Computed values

Y₄GeAsS₂ (space group P2/m) | DFT (r2SCAN) | volume 23.3 Å³ per atom
Pm-3m ZrRh3(100) on F-43m LiAlGe(100) | r2SCAN+rVV10 with HSE06 band edges (remark: this method failed a lab check: a barrier's change between two metals on one substrate) | electron barrier 0.250 eV | hole barrier 0.0753 eV
NbW₄V₅ (space group P4/mmm) | DFT (LDA) | volume 14.1 Å³ per atom
manganese distannide (MnSn₂) (space group I4/mcm) | PBEsol+DMFT at 600 K with a fixed double counting, paramagnetic | paramagnet's gap by DMFT 0.0 eV | largest instantaneous local moment along one axis by DMFT 3.22 μB | paramagnet's largest lasting local moment along one axis by DMFT 2.90 μB
B2 PrMg | DFT (r2SCAN) | superconducting gap without 4f moments 0.17 meV | gap spread without 4f moments 42 % | London penetration depth without 4f moments 70 nm | coherence length without 4f moments 290 nm | Sommerfeld coefficient with phonon enhancement 8.0 mJ/(K² mol of formula units) | states of both spins at Fermi level 1.10 per eV per atom
In₆WO₁₂ (space group R-3), [0001] axis strained uniaxially by -2.4% | DFT (r2SCAN) | static dielectric constant 36.8
Ca₆Ni₂Au (space group Immm) | DFT (r2SCAN) | electrons outside the atoms per formula unit 0.85
beta-zirconium nitride bromide, vanadium dopant on a zirconium site, under the most favorable growth conditions for the defect | r2SCAN+rVV10 with HSE06 band edges | formation energy with Fermi level at valence band top (charge 0) 1.62 eV | formation energy with Fermi level at valence band top (charge -1) 3.23 eV
Sr(PF₆)F (space group P-1), conduction-band electrons | HSE06 + SOC | highest power factor over relaxation time (300 K) 3.2 ×10¹⁰ W/(m K² s) | highest power factor over relaxation time (600 K) 9.0 ×10¹⁰ W/(m K² s) | highest power factor over relaxation time (900 K) 16 ×10¹⁰ W/(m K² s)
ZrNbSe₄ (space group P2/m) | r2SCAN+rVV10 | bulk modulus 39 GPa
AgCuHgGeS4 (space group I-4), V on Cu's site | r2SCAN with HSE06 band edges (remark: further charges may be stable) | transition level above valence band (+2/+1) 0.84 eV | transition level below conduction band (+2/+1) 0.20 eV
LiBaHoS₃ (space group Cmcm) | DFT (r2SCAN) | hole mass (along c) 0.66 m_e | hole mass (along a) 1.3 m_e | hole mass (along b) 1.3 m_e
NiGeTeO₆ (space group P-31c) | r2SCAN+U | mean phonon frequency (Ni) 187 cm-1 | mean phonon frequency (Ge) 286 cm-1 | mean phonon frequency (Te) 263 cm-1 | mean phonon frequency (O) 507 cm-1
dimanganese nitride (Mn₂N) (space group P6₃/mmc), P = 6 GPa | PET-OMat-S (machine-learned potential) | lowest optical phonon at the zone centre (negative if imaginary) 171.5 cm⁻¹
gadolinium nickelate (GdNiO₃) (space group R-3c) | hybrid DFT (HSE06) | magnetic moment 1.60 μB per atom; vs experimental value: GdNiO3 (Pnma): saturation moment per atom = 1.5 μB (powder, in a saturating field, 2 K, magnetization to 14 T)
CrTi₂S₆ (space group C2/m) | r2SCAN+rVV10 | mean phonon frequency (Cr) 205 cm-1 | mean phonon frequency (Ti) 205 cm-1 | mean phonon frequency (S) 253 cm-1
Bi₂NpO₆ (space group Pnnm) | r2SCAN+U | mean Bader charge (Bi) 1.97 e | mean Bader charge (Np) 2.83 e | mean Bader charge (O) -1.13 e
α-cesium molybdate | DFT (r2SCAN) | highest phonon frequency 908 cm-1 | highest longitudinal phonon frequency at gamma 908 cm-1 | mean phonon frequency 279 cm-1 | Debye temperature of the mean phonon frequency 534 K | widest phonon gap 482 cm-1 | zero point energy 51.8 meV/atom
ZnSc₈Hf₇N₁₆ (space group R-3m) | r2SCAN, for the best-conducting or the mean polarisation | energy of the lowest plasmon for the best-conducting or the mean polarisation 2.20 eV
KLi₅Nb₆O₁₂ (space group P-3m1) | DFT (r2SCAN) | magnetic moment 0.00 μB per atom
NbCrNi₆ (space group Pmm2) | DFT (r2SCAN) | shear modulus 85.2 GPa | Young's modulus 225 GPa | Poisson ratio 0.32 | density 8.96 g/cm³ | hydrostatic bulk modulus 212 GPa | universal anisotropy index 0.30
CaCuP (space group P6₃/mmc), (10-12) surface, top layer CuP, then 2 Ca | DFT (r2SCAN) | work function 3.16 eV
Ni₃MnS₄ (space group P-43m) | DFT (r2SCAN) | magnetisation 0.069 T | spin polarisation at Fermi level -56 %
InGa₂Al₃N₆ (space group P3m1) | hybrid DFT (HSE06) | calculated band gap 2.61 eV